When vacancy-ordered double perovskite Cs2SnBr6 (Fm-3m) is calculated with HSE06, the calculated least direct gap is 2.50 eV.
When orthorhombic RbFeO2 (Ima2, orthorhombic) is calculated with r2SCAN+U+rVV10, the calculated least direct gap is 3.74 eV.
When BeICl (P42/nmc) is calculated with HSE06, the calculated least direct gap is 4.23 eV.
We ran HSE06 on RbNbBrCl5 (P1) and found that its calculated least direct gap is 2.97 eV.
When tetragonal HfO2 (P42/nmc, tetragonal) is calculated with PBE0, the calculated least direct gap is 7.17 eV, the density is 10.54 g/cm³ and the energy above competing phases is 49 meV/atom. Experiment gives HfO2 (monoclinic, P21/c) a smallest direct gap of 5.61 eV (powder, 300 K, diffuse reflectance). Experiment gives HfO2 (phase not stated) a density of 10 g/cm³.
When CsSb4F13 (I-4) is calculated with HSE06, the calculated least direct gap is 6.32 eV.
When orthorhombic Na2CuTaSe4 (I222, orthorhombic) is calculated with HSE06, the calculated least direct gap is 3.04 eV, the density is 3.98 g/cm³ and the energy above competing phases is 30 meV/atom.
When hexagonal PbS (P63/mmc, hexagonal) is calculated with r2SCAN, the calculated least direct gap is 0.24 eV. Measurements on PbS (rocksalt, Fm-3m) find a smallest direct gap of 0.41 eV (300 K, direct).
When cubic KTaO3 is calculated with HSE06, the calculated least direct gap is 4.24 eV, the density is 7.03 g/cm³ and the energy above competing phases is -65 meV/atom. Experimentally, it has a smallest direct gap of 4.15 eV (295 K, spectroscopic ellipsometry) and a density of 7.022 g/cm³ (cubic perovskite, calculated from crystal structure).
We ran HSEsol on orthorhombic SrAg2TiSe4 (I222, orthorhombic) and found that its calculated least direct gap is 0.61 eV and its density is 5.53 g/cm³.
When orthorhombic TlAgTe (Pnma, orthorhombic) is calculated with HSE06, the calculated least direct gap is 1.11 eV and the energy above competing phases is -30 meV/atom.
When orthorhombic PbBiO2Br (Cmcm, orthorhombic) is calculated with HSE06, the calculated least direct gap is 3.22 eV, the density is 8.35 g/cm³ and the energy above competing phases is -55 meV/atom. Experiment gives PbBiO2Br (alloy, I4/mmm) a band gap of 2.47 eV (optical absorption edge).
When tetragonal K2YCuSb2 (P-4m2, tetragonal) is calculated with HSE06, the calculated least direct gap is 1.69 eV.
We ran HSE06 on tetragonal MgIn2Te4 (I-4, tetragonal) and found that its calculated least direct gap is 2.03 eV.
We ran HSE06 on orthorhombic Ca2Si (Pnma) and found that its calculated least direct gap is 0.71 eV. Experiment gives it a band gap of 0.9 eV (298 K).
We ran r2SCAN+rVV10 on cubic CsTlF3 (Fm-3m, cubic) and found that its calculated least direct gap is 2.96 eV.
We ran HSE06 on GaSiS (R-3m) and found that its calculated least direct gap is 1.85 eV.
We ran r2SCAN+rVV10 on Rb2PbCl6 (Fm-3m) and found that its calculated least direct gap is 1.46 eV.
We ran HSE06 on monoclinic NaCuF4 (C2/m, monoclinic) and found that its calculated least direct gap is 4.09 eV.
When RbTlAlF5 (Pmmm) is calculated with HSE06, the calculated least direct gap is 6.39 eV.
We ran HSE06 on rhombohedral TlCdAsTe3 (R3m, rhombohedral) and found that its calculated least direct gap is 0.94 eV.
We ran HSEsol on cubic Rb2TlScI6 (Fm-3m, cubic) and found that its calculated least direct gap is 3.31 eV, its calculated band gap with spin-orbit coupling is 3.06 eV, its density is 4.28 g/cm³ and its energy above competing phases is 55 meV/atom.
We ran r2SCAN on CoMnSi2N4 (C2) and found that its calculated least direct gap is 1.36 eV.
When tetragonal Cs2SnBi2 (P42/mcm, tetragonal) is calculated with HSE06, the calculated least direct gap is 0.70 eV, the density is 5.21 g/cm³ and the energy above competing phases is 45 meV/atom.